First-principles data

We ran DFT-r2SCAN on Mo2CoB2 (Immm) and found that its K0 is 327 GPa.

We ran DFT-r2SCAN on TiAgIn (Cmcm) and found that its K0 is 99 GPa.

We ran DFT-r2SCAN on La3Sc5 (Cmmm) and found that its K0 is 39 GPa.

When SrZn2Ga3 (P6/mmm) is calculated with DFT-PBEsol, the K0 is 58 GPa.

When Ga2Si2O7 (P2_1/c) is calculated with DFT-r2SCAN, the K0 is 130 GPa.

When BaFeN3 (C2/m) is calculated with DFT-r2SCAN, the K0 is 46 GPa.

When Ag7Sb (Fm-3m) is calculated with DFT-r2SCAN, the K0 is 93 GPa.

When Zr3Au4Sn4 (P-43m) is calculated with DFT-r2SCAN, the K0 is 100 GPa.

When Hf2TiN (P6_3/mmc) is calculated with DFT-PBEsol, the K0 is 156 GPa.

When portlandite calcium hydroxide is calculated with DFT-PBEsol, the K0 is 39 GPa. In the lab, it shows a bulk modulus of 32.2 GPa (single crystal, Brillouin scattering).

When KNa2BN2 (I4/mmm) is calculated with DFT-r2SCAN, the K0 is 48 GPa.

We ran DFT-r2SCAN on SrScPd2Al (I-4m2) and found that its K0 is 74 GPa.

We ran r2SCAN+rVV10 on Dy2Se2S (Immm) and found that its K0 is 52 GPa.

We ran DFT-PBEsol on K2Na2MgZn3P4 (Fmm2) and found that its K0 is 32 GPa.

When Pb7Bi4Se13 (C2/m) is calculated with r2SCAN+rVV10, the K0 is 45 GPa.

When Al2GeO5 (Cmcm) is calculated with DFT-r2SCAN, the K0 is 217 GPa.